DFT results

Calculations on LaLu(BO3)2 (space group P-1, no. 2) with DFT (r2SCAN) yield a volume of 12 Å³/atom.

With DFT (r2SCAN), we obtain for AlRhO3 (space group P63/mmc, no. 194) a volume of 10 Å³/atom.

Calculations on MgHg3SeTe3 (space group R3m) (-0.8% biaxial strain in the (0001) plane) with DFT (PBEsol) yield a volume of 32 Å³/atom.

Calculations on Ti4NiC2 (space group Cmcm, no. 63) with DFT (r2SCAN) yield a volume of 12 Å³/atom.

Calculations on CsRb2InP2 (space group Ibam) with r2SCAN+rVV10 yield a volume of 35 Å³/atom.

With DFT (r2SCAN), we obtain for Ba2CdZnAs2F2 (space group P-4m2) a volume of 23 Å³/atom.

Calculations on Tl2MgVCl6 (space group P21/c, no. 14) with r2SCAN+U yield a volume of 25 Å³/atom.

Calculations on Ti3Ru2Tl3 (space group P-62m) with DFT (PBEsol) yield a volume of 18 Å³/atom.

With DFT (PBEsol), we obtain for MgZnGa4O8 (space group F-43m, no. 216) a volume of 10 Å³/atom.

With DFT (LDA), we obtain for HfZr3O (space group Pm-3m, no. 221) a volume of 17 Å³/atom.

With r2SCAN+U, we obtain for a random alloy of Fe1.5Ti0.5O3 (space group R-3c) a volume of 10 Å³/atom.

With DFT (PBEsol), we obtain for CsRb3S2 (space group P-4m2) a volume of 39 Å³/atom.

With DFT (r2SCAN), we obtain for BaNiS2 (space group P4/nmm) a volume of 22 Å³/atom. In the lab, it shows a volume of 21.82 Å³/atom (diffraction).

Calculations on Sc4Nb2Ge3C3 (space group C2/c) with DFT (r2SCAN) yield a volume of 16 Å³/atom.

Calculations on K3ScCl6 (space group R-3, no. 148) (+0.8% uniaxial deformation along [0001]) with MACE-MPA-0 (machine-learned potential) yield a volume of 32 Å³/atom.

With DFT (r2SCAN), we obtain for FeAsO4 (space group I41/a, no. 88) (at a pressure of 6 GPa) a volume of 10 Å³/atom. As measured, FeAsO4 (P21/c) at ambient pressure has a volume of 12.36 Å³/atom (diffraction).

Calculations on Hf2VAl (space group P4/mmm) with DFT (r2SCAN) yield a volume of 19 Å³/atom.

Calculations on HfZr2Ti6CN2 (space group Cm, no. 8) with HSE03 yield a volume of 15 Å³/atom.

With PET-MAD-S 1.6 (machine-learned potential), we obtain for InGa3PSb2As (space group Pmm2, no. 25) a volume of 26 Å³/atom.

With optPBE-vdW, we obtain for SrPt2 (space group Fd-3m) a volume of 21 Å³/atom.

Calculations on (O2)PbF5 (space group P-1) with r2SCAN+rVV10 yield a volume of 15 Å³/atom.

With DFT (r2SCAN), we obtain for CeCrN2 (space group Pnma) a volume of 12 Å³/atom.

Calculations on K2CaPu3O12 (space group P-1, no. 2) with r2SCAN+U yield a volume of 16 Å³/atom.

Calculations on Pt5InP (space group P4/mmm) with DFT (r2SCAN) yield a volume of 16 Å³/atom.